Calculated properties

r2SCAN predicts that bcc Nd (remark: elastically unstable) has an elastic constant (C11) of 29.0 GPa, an elastic constant (C12) of 34.7 GPa and an elastic constant (C44) of 16.2 GPa.

Experiment gives Pb3O4 (P42/mbc) a formation enthalpy of -718.6 kJ/mol (298 K, Kubaschewski thermochemical tables). r2SCAN predicts that Pb3O4 [P42/mbc, no. 135] has an energy of formation of -1.17 eV per atom.

r2SCAN+U gives ludwigite-type Ni2GaO2(BO3) an energy above hull of 0.0 meV/atom and a density of 5.53 g/cm³.

r2SCAN gives SrGaP [P3m1, no. 156] a volume of 24.4 Å³ per atom.

r2SCAN predicts that TaNb3(PO4)6 [R3] has a net moment of 0.06 μB per atom.

r2SCAN with HSE06 band edges predicts that gadolinium at the copper position in monoclinic Cu2GeS3 (4a site, fractional coordinates 0, 0.08, 0, growth limit where the defect forms most readily) (remark: further charges may be stable) has a formation energy with Fermi level at valence band top (charge 0) of 3.08 eV, a formation energy with Fermi level at valence band top (charge -1) of 4.37 eV and a formation energy with Fermi level at valence band top (charge -2) of 5.69 eV.

r2SCAN predicts that LaVN3 [P1] has a static permittivity of 27.2.

r2SCAN gives MnFe2Al2 [I4mm, no. 107] a density of 5.62 g/cm³, an energy above competing phases of 93 meV/atom, a cohesive energy of 4.12 eV/atom and a states at Fermi level of 0.70 per eV per atom.

r2SCAN predicts that La5Y3 [Cmmm, no. 65] has a cohesive energy of 3.96 eV/atom and a density of 5.58 g/cm³.

r2SCAN+rVV10 gives Cs3Sc2CrTe6 [C2/m, no. 12] a calculated least direct gap of 0.93 eV and a calculated band gap with spin-orbit coupling of 0.52 eV.

r2SCAN predicts that PbBiNpO6 [P42nm, no. 102] has an electron density of states mass of 40 m_e, an effective density of conduction states at 300 K of 6.2e+21 per cm³, a distance to the next conduction band of 0.00 eV, a hole mass of 1.4 m_e, a hole density of states mass of 1.4 m_e and an effective density of valence states at 300 K of 4.1e+19 per cm³.

When GaS (P63/mmc) is measured, the formation enthalpy is -210 kJ/mol (298 K, thermochemical tables). r2SCAN+rVV10 predicts that GaS [R-3m, no. 166] has an energy of formation of -0.77 eV per atom.

r2SCAN+rVV10 predicts that RbInTe2 [I4/mcm, no. 140] (T = 300 K) has a frequency below which heat is carried in 100 nm grains (50%) of 38 cm-1 and a frequency below which heat is carried in 100 nm grains (90%) of 89 cm-1.

r2SCAN gives CeSmHo2N4 [P2/m] a volume of 15.2 Å³ per atom.

r2SCAN gives CaBi2IrO8 [Cmmm, no. 65] a plasma frequency of 0.78 eV, a rms Fermi velocity of 2.02 ×10⁵ m/s, a resistivity times mean free path of 181 ×10⁻¹⁶ Ω m², a lowest plasma frequency of 0.70 eV, a highest plasma frequency of 0.88 eV and a resistivity times mean free path along best axis of 172 ×10⁻¹⁶ Ω m².

r2SCAN+DMFT at 600 K with a fixed double counting gives Ni2Pd5Sb [I4/mmm] (double counting: fixed, bands: r2scan, kelvin: 600) a magnetic ions' share of the states at the poorer edge of the gap by DMFT, taken as 0 if there is no gap or a wide band sets it of 0.00 %.